formula & symmetry & theory & result & expt. \\
\hline
AgSeS & P2/m & r2SCAN & unscreened plasma energy of free electrons 4.60 eV; least unscreened plasma energy over polarisations 4.29 eV; lowest plasmon 7.65 eV; plasmonic quality −ε1/ε2 at 633 nm 0.10; sunlight absorbed by an opaque piece 50 %; daylight through a 10 nm film 70 % & - \\
zinc-blende CdS & F-43m & the RPA on formation and cohesion (on r2SCAN's orbitals) & formation energy by the RPA -0.78 eV per atom; cohesive energy by the RPA 2.65 eV per atom & formation enthalpy -147.6 kJ/mol (powder, 298 K, oxide melt drop solution calorimetry); CdS (P63mc): cohesive energy 2.84 eV per atom (heats of formation) \\